Calculated properties

| crystal | symmetry | case | theory | remark | result | lab value |
|---|---|---|---|---|---|---|
| tetragonal Dy₂Cu₂In | P4/mbm | - | r2SCAN meta-GGA | metallic, and in good metals electrons carry most of the heat | bulk over shear modulus 2.37; longitudinal sound speed 3.70 km/s; transverse sound speed 1.92 km/s; mean sound speed 2.15 km/s; Debye temperature 233 K; minimum lattice thermal conductivity 0.56 W/(m K) | - |
| Al (111) on top of Rh₂O₃ (001) | - | - | r²SCAN+rVV10 | this method failed a lab check: work of separation | work of separation 4.11 J/m² | - |
| tetragonal LaAuO | P4/nmm | interstitial H | r²SCAN with HSE06 band edges | The perfect crystal gains by a distortion that a defect or a carrier set off in another calculation, so it is probably unstable at 0 K, and these numbers are for the undistorted form | transition level above valence band (+1/0) 0.37 eV; transition level below conduction band (+1/0) 0.01 eV | - |
| monoclinic Be₄TiN₄ | P2/c | - | r2SCAN meta-GGA | - | formation energy -1.19 eV per atom | - |
| YOF | P21/c | - | r2SCAN meta-GGA | - | elastic constant (C11) 201 GPa; elastic constant (C12) 85.7 GPa; elastic constant (C13) 90.0 GPa; elastic constant (C22) 226 GPa; elastic constant (C23) 74.9 GPa; elastic constant (C33) 237 GPa | - |
| hexagonal Ba₂InAlO₅ | P6₃/mmc | holes | r²SCAN + spin-orbit coupling | - | Seebeck coefficient at 900 K (doping 1e+18 per cm³) 815 μV/K; Seebeck coefficient at 900 K (doping 1e+19 per cm³) 617 μV/K; Seebeck coefficient at 900 K (doping 1e+20 per cm³) 418 μV/K; Seebeck coefficient at 900 K (doping 1e+21 per cm³) 216 μV/K | - |
| ScAl₃N₄ (010) on top of Al (111) | - | - | r²SCAN+rVV10 | this method missed its lab check | electronic permittivity of the film along the normal 4.81 | - |
| hexagonal Sc₂HfAl₆ | P6/mmm | - | r2SCAN meta-GGA | - | volume 17.9 Å³ per atom | - |
| Al on an InGaAs₂ (001) substrate | - | - | r²SCAN with HSE06 band edges | this method failed a lab check: a barrier's change between two contacts on one III–V crystal; this method failed a lab check: a barrier's change between two nitrides or other such compounds on Si or Ge | electron barrier -0.0669 eV; hole barrier 0.586 eV | - |
| monoclinic TaCo₂B₂ | P2₁/m | - | r2SCAN meta-GGA | - | resistivity times mean free path along worst axis 17.7 ×10⁻¹⁶ Ω m² | - |
| cubic Sc₆Sn₂N | Fm3̄m | (111) face, film 20.5 angstroms in thickness | r²SCAN+D3(BJ)-ATM | - | work function 3.83 eV | - |
| tetragonal Co₃Ag₂Cu₂ | I4mm | - | SevenNet-l3i5 (machine-learned potential) | - | shear modulus (Hill average) 47.08 GPa; Young's modulus (Hill average) 127.5 GPa; elastic constant C11 233.3 GPa; elastic constant C12 76.06 GPa; elastic constant C13 125.0 GPa; elastic constant C33 200.1 GPa | - |
| monoclinic Sc₅O₇ | C2/m | - | r2SCAN meta-GGA | - | volume 10.9 Å³ per atom | - |
| La4Sc | R-3m | at 1.5 GPa | HSE03 | - | density of states within about 0.2 eV of the Fermi level 1.237 states/eV per atom | - |
| trigonal barium disilicide | - | at p = 1 GPa | PBEsol+SOC | - | density of states within about 0.2 eV of the Fermi level 0.341 states/eV per atom; mean Fermi velocity 5.589 10⁵ m/s | - |
| rhombohedral Ba₂Mg(BO₃)₂ | R3̄m | - | r2SCAN meta-GGA | - | bulk modulus 99 GPa | - |
| ramsdellite-type titanium dioxide | - | (100) face, film 14.1 angstroms in thickness | r2SCAN meta-GGA | - | surface energy 0.68 J/m² | TiO2 (rutile, P42/mnm): mean surface energy = 2.2 J/m² (anhydrous surface) |
| monoclinic RbTi₂Br₉ | P2/c | O dopant on a Br site, 2f site at (0.5, 0.46, 0.25), in equilibrium with the decomposition phases | r²SCAN+rVV10 with HSE06 band edges | - | formation energy with Fermi level at valence band top (charge +1) 1.41 eV; formation energy with Fermi level at valence band top (charge 0) 1.80 eV; formation energy with Fermi level at valence band top (charge -1) 2.96 eV | - |
| arsenene/Sb₂Te₃ heterobilayer | - | - | r²SCAN+rVV10 with HSE06 band edges | this method failed a lab check: barrier for holes | hole barrier from the lower sheet into the upper 0.463 eV | - |
| tetragonal KNb₄O₆ | P4/mmm | - | r2SCAN meta-GGA | - | states at the Fermi level per eV per atom of its element (Nb 4d) 0.59; states at the Fermi level per eV per atom of its element (O 2p) 0.055 | - |
| KInSe2 | C2/c | on the r2SCAN+rVV10 structure | HSE06 with spin-orbit coupling | - | calculated least direct gap 2.41 eV | KInSe2 (C2/c): band gap = 2.71 eV (film, UV/visible spectroscopy) |
| monoclinic calcium peroxide (CaO₂) | C2/c | - | r2SCAN meta-GGA | - | elastic constant (C46) 3.3 GPa | - |
| orthorhombic BaCu₃O₄ | Cmmm | uniaxial strain ε = +3% along [001] | PBEsol+DMFT | - | largest lasting moment of a d shell in the paramagnet 0.457 μB; largest instantaneous moment of a d shell 0.910 μB; mass enhancement of the quasiparticles 3.184 | - |
| SrBi2O6 | P-31m | - | GW (G0W0@r²SCAN) | - | calculated band gap 3.10 eV | optical gap = 2.0 eV (diffuse reflectance) |